Simulation summary

Q: What does PBEsol+DMFT give for Ga4Mn in Im-3m ((110) plane strained biaxially by +2%, remaining dimensions unchanged) (remark: not the ground state)?
A: The electronic heat capacity coefficient γ is 18.980 mJ/(mol K²).
Experiment gives Ga4Mn (Im-3m) a Sommerfeld coefficient of 9.15 mJ/(mol K²) (at low temperatures, by relaxation calorimetry, on several crystals glued together).

Q: What does DFT-r2SCAN give for PdMgTe in Pnma?
A: The energy above hull is 97 meV/atom, the cohesive energy is 3.38 eV/atom, the states at Fermi level is 0.02 per eV per atom, the unenhanced Sommerfeld coefficient is 0.15 mJ/(mol K²), the density is 6.69 g/cm³ and the formation energy with spin-orbit coupling is -0.677 eV/atom.

Q: What does DFT-r2SCAN give for Ca3Cu3Si in C2/m?
A: The energy above hull is 62 meV/atom, the cohesive energy is 3.46 eV/atom, the states at Fermi level is 0.45 per eV per atom, the unenhanced Sommerfeld coefficient is 7.42 mJ/(mol K²) and the density is 3.69 g/cm³.

Task: estimate the DFT-r2SCAN result for Al3Pd5 in Pbam.
Answer: isochoric heat capacity (50 K) 53.6 J/(mol K), isochoric heat capacity (100 K) 119.2 J/(mol K), isochoric heat capacity (200 K) 171.2 J/(mol K), isochoric heat capacity (298 K) 185.6 J/(mol K), isochoric heat capacity (600 K) 196.0 J/(mol K) and isochoric heat capacity (1000 K) 198.4 J/(mol K)